Q: What does r2SCAN meta-GGA give for Zr2Ca2BaO7 (space group #44)?
A: The phonon entropy at 50 K is 25 J/(mol K), the phonon entropy at 100 K is 78 J/(mol K), the phonon entropy at 200 K is 187 J/(mol K), the phonon entropy at 298 K is 276 J/(mol K), the phonon entropy at 600 K is 463 J/(mol K) and the phonon entropy at 1000 K is 611 J/(mol K).

Task: estimate the r²SCAN+U result for IrPuKO6 (space group #74).
Answer: E_above_hull 129 meV/atom, Fermi-level density of states 0.17 per eV per atom, bare Sommerfeld coefficient 3.69 mJ/(mol K²), volumetric mass density 6.44 g/cc and electronic density of states N(E_F) with SO coupling 0.18 per eV per atom

Task: estimate the PBEsol+DMFT result for PtVTiSe6 (space group #8).
Answer: electronic heat capacity coefficient 44.001 mJ/(mol K²)

Q: What does PBEsol+DMFT give for PtRhW (space group #44)?
A: The electronic heat capacity coefficient is 4.095 mJ/(mol K²).

Task: estimate the PET-OMAD-S (machine-learned potential) result for A15 AuZr3 (space group #223).
Answer: softest optical mode frequency at q = 0 (negative if unstable) 89.37 cm-1, direction-averaged CLTE at 300 K 9.099 ppm/°C, macroscopic Grüneisen parameter at 300 K 1.626, heat capacity C_p at 300 K 97.80 J/(mol K) and 298.15 K entropy 157.00 J/(mol K)

Task: estimate the r2SCAN meta-GGA result for InGaV2O8 (space group C2/m).
Answer: direction-averaged CLTE at 300 K 5.356 ppm/°C, macroscopic Grüneisen parameter at 300 K 0.623, heat capacity C_p at 300 K 217.3 J/(mol K) and 298.15 K entropy 212.6 J/(mol K)

Task: estimate the DFT (PBEsol) result for SnAlSc6C2 (space group #225).
Answer: direction-averaged CLTE at 300 K 7.670 ppm/°C, macroscopic Grüneisen parameter at 300 K 1.246, heat capacity C_p at 300 K 217.7 J/(mol K) and 298.15 K entropy 242.2 J/(mol K)

Q: What does PBEsol+DMFT give for AlCu2Ni3 (space group #12)?
A: The electronic heat capacity coefficient is 9.366 mJ/(mol K²).

Q: What does PBEsol+DMFT give for V3Te4 (space group #176)?
A: The electronic heat capacity coefficient is 40.607 mJ/(mol K²).

Q: What does PET-OMat, harmonic, at constant volume, on a structure that the potential relaxed and DFT didn't give for NiZnSrO3 (space group #47)?
A: The harmonic heat capacity at 298 K by a learned potential is 129.0 J/(mol K).

As measured, unstrained AlNb2C (MAX phase, P63/mmc) has a Sommerfeld coefficient of 6 mJ/(mol K²) (low-temperature heat capacity).
Q: What does PBEsol+DMFT give for AlNb2C MAX phase (space group #194) (+2.4% [11-20] uniaxial strain)?
A: The electronic heat capacity coefficient is 4.556 mJ/(mol K²).

Task: estimate the r2SCAN meta-GGA result for TaY2La3N6 (space group #12).
Answer: E_above_hull 48 meV/atom, cohesive energy per atom 6.35 eV per atom, Fermi-level density of states 0.23 per eV per atom, bare Sommerfeld coefficient 6.5 mJ/(mol K²), volumetric mass density 7.81 g/cc and E_form (SOC) -1.619 eV per atom

Q: What does PBEsol+DMFT give for CuPdBaSb2 (space group #129)?
A: The electronic heat capacity coefficient is 4.285 mJ/(mol K²).

Q: What does a learned potential, harmonic, at constant volume, without any electrons' part, on a structure that the potential relaxed and DFT didn't give for tantalum monophosphide (TaP) (space group #187)?
A: The harmonic heat capacity at 298 K by a learned potential is 43.0 J/(mol K).

Experiment gives PdTe2 (P-3m1) a volume of 23.90 Å³/atom (113 K, diffraction), a density of 8.29 g/cm³ (CdI2 type, polycrystal), a bulk modulus of 62.9 GPa (trigonal layered CdI2-type, powder, 300 K, high-pressure XRD) and a heat capacity of 76.74 J/(mol K) (300.74 K).
Task: estimate the r²SCAN+rVV10 result for PdTe2 (space group P-3m1).
Answer: volume V at T = 300 K 24.75 Å³/atom, theoretical density at a temperature of 300 K 8.09 g/cc, static bulk modulus 61 GPa, bulk modulus K at T = 0 K 60 GPa, bulk modulus K at T = 300 K 55 GPa and heat capacity C_p at 300 K 74.7 J/(mol K)

Q: What does r2SCAN meta-GGA give for InZr2ScN (space group #123)?
A: The E_above_hull is 63 meV/atom, the cohesive energy per atom is 5.59 eV per atom, the Fermi-level density of states is 0.59 per eV per atom, the bare Sommerfeld coefficient is 6.90 mJ/(mol K²) and the volumetric mass density is 6.55 g/cc.

Q: What does r2SCAN meta-GGA give for Zn6HfSc (space group #38)?
A: The E_above_hull is 15 meV/atom, the cohesive energy per atom is 2.69 eV per atom, the Fermi-level density of states is 0.37 per eV per atom, the bare Sommerfeld coefficient is 7.04 mJ/(mol K²), the volumetric mass density is 8.04 g/cc and the E_form (SOC) is -0.287 eV per atom.

Q: What does r2SCAN meta-GGA give for In2AuPd2 (space group #36)?
A: The E_above_hull is 30 meV/atom, the cohesive energy per atom is 3.73 eV per atom, the Fermi-level density of states is 0.32 per eV per atom, the bare Sommerfeld coefficient is 3.75 mJ/(mol K²), the volumetric mass density is 11.75 g/cc and the E_form (SOC) is -0.449 eV per atom.

Q: What does PBEsol+DMFT give for Mn2CrCGe (space group I4/mcm)?
A: The electronic heat capacity coefficient is 41.430 mJ/(mol K²).

Task: estimate the r2SCAN meta-GGA result for SnZn2GeN4 (space group #82).
Answer: phonon entropy at 50 K 8.0 J/(mol K), phonon entropy at 100 K 36.8 J/(mol K), phonon entropy at 200 K 96.8 J/(mol K), phonon entropy at 298 K 148.8 J/(mol K), phonon entropy at 600 K 265.6 J/(mol K) and phonon entropy at 1000 K 362.4 J/(mol K)

Task: estimate the r2SCAN meta-GGA result for GeSi3O8 (space group #154).
Answer: phonon entropy at 50 K 12 J/(mol K), phonon entropy at 100 K 44 J/(mol K), phonon entropy at 200 K 115 J/(mol K), phonon entropy at 298 K 180 J/(mol K), phonon entropy at 600 K 334 J/(mol K) and phonon entropy at 1000 K 470 J/(mol K)

In the lab, MgCl2·2H2O (C2/m) shows a heat capacity of 38 cal/(mol K) for MgCl2(H2O)2 (298 K).
Q: What does r²SCAN+rVV10 give for MgCl2·2H2O (space group #12)?
A: The isochoric molar heat capacity at 50 K is 29.7 J/(mol K), the isochoric molar heat capacity at 100 K is 72.0 J/(mol K), the isochoric molar heat capacity at 200 K is 120.6 J/(mol K), the isochoric molar heat capacity at 298 K is 144.0 J/(mol K), the isochoric molar heat capacity at 600 K is 171.0 J/(mol K) and the isochoric molar heat capacity at 1000 K is 187.2 J/(mol K).

Task: estimate the r2SCAN meta-GGA result for Sc2SrSi3O10 (space group #11).
Answer: phonon entropy at 50 K 11 J/(mol K), phonon entropy at 100 K 54 J/(mol K), phonon entropy at 200 K 157 J/(mol K), phonon entropy at 298 K 251 J/(mol K), phonon entropy at 600 K 470 J/(mol K) and phonon entropy at 1000 K 658 J/(mol K)

Task: estimate the PBEsol+DMFT result for Pd4Ni (space group I4/mmm) (+2% uniaxial strain along [110]).
Answer: electronic heat capacity coefficient 41.355 mJ/(mol K²)

Task: estimate the r2SCAN meta-GGA result for PtAl2 with 2/7 substitution of Pt atoms by Co (remark: it fails the test of stability).
Answer: volume change on formation from the elements 7.88 %, formation enthalpy ΔH_f -0.745 eV/atom and reaction energy for formation from competing phases 0.073 eV/atom

Task: estimate the r2SCAN meta-GGA result for Ga3Zn5Mg2 (space group #72).
Answer: E_above_hull 60 meV/atom, cohesive energy per atom 1.97 eV per atom, Fermi-level density of states 0.20 per eV per atom, bare Sommerfeld coefficient 4.7 mJ/(mol K²) and volumetric mass density 5.67 g/cc

Task: estimate the r²SCAN+rVV10 result for a-Al2O3–ZnO–In2O3 (29.9 mol% Al2O3, 50.7 mol% ZnO, 19.4 mol% In2O3) (remark: a learned potential made the glass).
Answer: vibrational entropy at 300 K 2.30 k_B per atom and ZPE 72.3 meV/atom

Q: What does r²SCAN+rVV10 give for NiCs5As2 (space group #63)?
A: The E_above_hull is 43 meV/atom, the cohesive energy per atom is 2.26 eV per atom, the Fermi-level density of states is 0.10 per eV per atom, the bare Sommerfeld coefficient is 1.84 mJ/(mol K²) and the volumetric mass density is 4.49 g/cc.

Task: estimate the r2SCAN meta-GGA result for LaNiCuGa5 (space group Imm2).
Answer: E_above_hull 52 meV/atom, cohesive energy per atom 3.80 eV per atom, Fermi-level density of states 0.38 per eV per atom, bare Sommerfeld coefficient 7.12 mJ/(mol K²) and volumetric mass density 7.41 g/cc

Task: estimate the PET-OMAD-S (machine-learned potential) result for GaBa2SbO6 (space group #225).
Answer: softest optical mode frequency at q = 0 (negative if unstable) 125.0 cm-1, direction-averaged CLTE at 300 K 11.64 ppm/°C, macroscopic Grüneisen parameter at 300 K 1.931, heat capacity C_p at 300 K 212.9 J/(mol K) and 298.15 K entropy 234.4 J/(mol K)

Q: What does r2SCAN meta-GGA give for IrCo5Sc6 (space group #65)?
A: The E_above_hull is 4 meV/atom, the cohesive energy per atom is 5.02 eV per atom, the Fermi-level density of states is 0.27 per eV per atom, the bare Sommerfeld coefficient is 7.6 mJ/(mol K²), the volumetric mass density is 6.66 g/cc and the E_form (SOC) is -0.445 eV per atom.

Task: estimate the r2SCAN meta-GGA result for AlFePu (space group #12).
Answer: E_above_hull 52 meV/atom, cohesive energy per atom 4.07 eV per atom, Fermi-level density of states 0.71 per eV per atom, bare Sommerfeld coefficient 5.01 mJ/(mol K²), volumetric mass density 9.81 g/cc and E_form (SOC) -0.257 eV per atom